Calculated properties

r2SCAN+rVV10, harmonic gives calcium hexafluorozirconate (P2₁/m, #11) a lowest optical phonon frequency ω_opt(Γ) in r2SCAN (< 0 if imaginary) of 125 cm-1, a r2SCAN wavenumber of the highest optical mode at Γ excluding the non-analytical term of 573 cm-1, an ω_min at cell-doubling q-points (r2SCAN, negative if imaginary) of 67 cm-1, a phonon ω_min (r2SCAN, negative if imaginary, else 0) of 0 cm-1, a highest phonon frequency calculated with r2SCAN of 631 cm-1 and a first moment of the normalized r2SCAN phonon density of states of 295 cm-1. Measurements on CaZrF6 (Fm-3m) find a highest zone-centre phonon of 637 cm⁻¹ (powder, 295 K, micro-Raman). r2SCAN+rVV10, harmonic predicts that Li₃AsF₆ (C2/m, #12) has a lowest optical phonon frequency ω_opt(Γ) in r2SCAN (< 0 if imaginary) of 36 cm-1, a r2SCAN wavenumber of the highest optical mode at Γ excluding the non-analytical term of 690 cm-1, an ω_min at cell-doubling q-points (r2SCAN, negative if imaginary) of 2 cm-1, a phonon ω_min (r2SCAN, negative if imaginary, else 0) of 0 cm-1, a highest phonon frequency calculated with r2SCAN of 714 cm-1 and a first moment of the normalized r2SCAN phonon density of states of 312 cm-1. r2SCAN, harmonic gives SrCu2GeS4 (I-42m) (element: Cu) a lowest optical phonon frequency ω_opt(Γ) in r2SCAN (< 0 if imaginary) of 53 cm-1, a r2SCAN wavenumber of the highest optical mode at Γ excluding the non-analytical term of 403 cm-1, an ω_min at cell-doubling q-points (r2SCAN, negative if imaginary) of 53 cm-1, a phonon ω_min (r2SCAN, negative if imaginary, else 0) of 0 cm-1, a highest phonon frequency calculated with r2SCAN of 419 cm-1 and a first moment of the normalized r2SCAN phonon density of states of 183 cm-1. r2SCAN, harmonic gives sodium lanthanum oxide (R3̄m, #166) (element: Na) a lowest optical phonon frequency ω_opt(Γ) in r2SCAN (< 0 if imaginary) of 103 cm-1, a r2SCAN wavenumber of the highest optical mode at Γ excluding the non-analytical term of 425 cm-1, an ω_min at cell-doubling q-points (r2SCAN, negative if imaginary) of 33 cm-1, a phonon ω_min (r2SCAN, negative if imaginary, else 0) of 0 cm-1, a highest phonon frequency calculated with r2SCAN of 515 cm-1 and a first moment of the normalized r2SCAN phonon density of states of 226 cm-1. r2SCAN, harmonic predicts that Pa₃Co₃Sb₄ (I4̄3d, #220) (element: Sb) has a lowest optical phonon frequency ω_opt(Γ) in r2SCAN (< 0 if imaginary) of 74 cm-1, a r2SCAN wavenumber of the highest optical mode at Γ excluding the non-analytical term of 235 cm-1, an ω_min at cell-doubling q-points (r2SCAN, negative if imaginary) of 52 cm-1, a phonon ω_min (r2SCAN, negative if imaginary, else 0) of 0 cm-1, a highest phonon frequency calculated with r2SCAN of 238 cm-1 and a first moment of the normalized r2SCAN phonon density of states of 140 cm-1.